Simulation summary

* vacancy-ordered double perovskite Cs2SnBr6 in Fm-3m: r2SCAN+rVV10 vibrational entropy (50 K) 101.7 J/(mol K), vibrational entropy (100 K) 214.2 J/(mol K), vibrational entropy (200 K) 355.5 J/(mol K), vibrational entropy (298 K) 441.9 J/(mol K), vibrational entropy (600 K) 596.7 J/(mol K), vibrational entropy (1000 K) 711.0 J/(mol K)
* ZrAuGa in P63/mmc: r2SCAN meta-GGA energy above hull 50 meV/atom, cohesive energy 4.61 eV/atom, states at Fermi level 0.60 per eV per atom, unenhanced Sommerfeld coefficient 4.23 mJ/(mol K²), density 10.86 g/cm³, formation energy with spin-orbit coupling -0.660 eV/atom
* CsCo2Se3 in Cmcm: r2SCAN+rVV10 energy above hull 37 meV/atom, cohesive energy 3.76 eV/atom, states at Fermi level 0.19 per eV per atom, unenhanced Sommerfeld coefficient 2.64 mJ/(mol K²), density 5.10 g/cm³
* ScZn3 in Cmcm: r2SCAN meta-GGA energy above hull 28 meV/atom, cohesive energy 2.44 eV/atom, states at Fermi level 0.41 per eV per atom, unenhanced Sommerfeld coefficient 3.88 mJ/(mol K²), density 6.20 g/cm³
* CuAgZn2 in P4/mmm: r2SCAN meta-GGA energy above hull 67 meV/atom, cohesive energy 2.45 eV/atom, states at Fermi level 0.24 per eV per atom, unenhanced Sommerfeld coefficient 2.24 mJ/(mol K²), density 8.93 g/cm³
* ZnCr5Se8 in F-43m: r2SCAN meta-GGA isochoric heat capacity (50 K) 92 J/(mol K), isochoric heat capacity (100 K) 216 J/(mol K), isochoric heat capacity (200 K) 304 J/(mol K), isochoric heat capacity (298 K) 328 J/(mol K), isochoric heat capacity (600 K) 343 J/(mol K), isochoric heat capacity (1000 K) 347 J/(mol K)
* fcc Ca in Fm-3m: r2SCAN meta-GGA volume at 300 K 43.93 Å³/atom, density at 300 K 1.52 g/cm³, static bulk modulus 18 GPa, bulk modulus at 0 K 18 GPa, bulk modulus at 300 K 17 GPa, heat capacity at constant pressure at 300 K 25.5 J/(mol K) [measured: volume 43.93 Å³/atom (298 K, diffraction), density 1.55 g/cm³ (fc cubic, 293 K), bulk modulus 17.2 GPa, heat capacity 25 J/(mol K) (fcc, 298 K)]
* SrLa2Pt in R-3m: r2SCAN meta-GGA energy above hull 87 meV/atom, cohesive energy 4.44 eV/atom, states at Fermi level 1.14 per eV per atom, unenhanced Sommerfeld coefficient 10.76 mJ/(mol K²), density 5.68 g/cm³, formation energy with spin-orbit coupling -0.590 eV/atom
* PdPtSi in F-43m: PBEsol+DMFT electronic heat capacity coefficient γ 3.216 mJ/(mol K²)
* Cr2TiS4 in C2/m: r2SCAN meta-GGA energy above hull 10 meV/atom, cohesive energy 4.58 eV/atom, states at Fermi level 0.17 per eV per atom, unenhanced Sommerfeld coefficient 2.80 mJ/(mol K²), density 3.79 g/cm³
* La2Ir3Ga5 in Ibam: r2SCAN meta-GGA energy above hull 0.0 meV/atom, cohesive energy 5.17 eV/atom, states at Fermi level 0.45 per eV per atom, unenhanced Sommerfeld coefficient 10.7 mJ/(mol K²), density 10.54 g/cm³, formation energy with spin-orbit coupling -0.823 eV/atom
* CrB-type YGe in Cmcm: DFT (PBEsol) lowest optical phonon at the zone centre (negative if imaginary) 108.2 cm⁻¹, mean linear thermal expansion coefficient at 300 K 10.91 10⁻⁶/K, mean Grüneisen parameter at 300 K 1.564, heat capacity at constant pressure at 300 K 49.08 J/(mol K), entropy at 298.15 K 69.66 J/(mol K)
* Ca6AuSb2 in P-62m: r2SCAN+rVV10 energy above hull 19 meV/atom, cohesive energy 3.42 eV/atom, states at Fermi level 0.14 per eV per atom, unenhanced Sommerfeld coefficient 2.88 mJ/(mol K²), density 4.19 g/cm³, formation energy with spin-orbit coupling -0.908 eV/atom
* BaLaAlO4 in P212121: r2SCAN, quasi-harmonic to first order, at constant pressure, with the electrons' part, if any heat capacity at constant pressure at 300 K by r2SCAN 141.4 J/(mol K)
* SrSc3(BO3)4 in R32: r2SCAN meta-GGA isochoric heat capacity (50 K) 44 J/(mol K), isochoric heat capacity (100 K) 136 J/(mol K), isochoric heat capacity (200 K) 258 J/(mol K), isochoric heat capacity (298 K) 330 J/(mol K), isochoric heat capacity (600 K) 430 J/(mol K), isochoric heat capacity (1000 K) 470 J/(mol K)
* ZrNi2P2 in I4/mmm, -1% (100) biaxial strain: PBEsol+DMFT electronic heat capacity coefficient γ 3.400 mJ/(mol K²)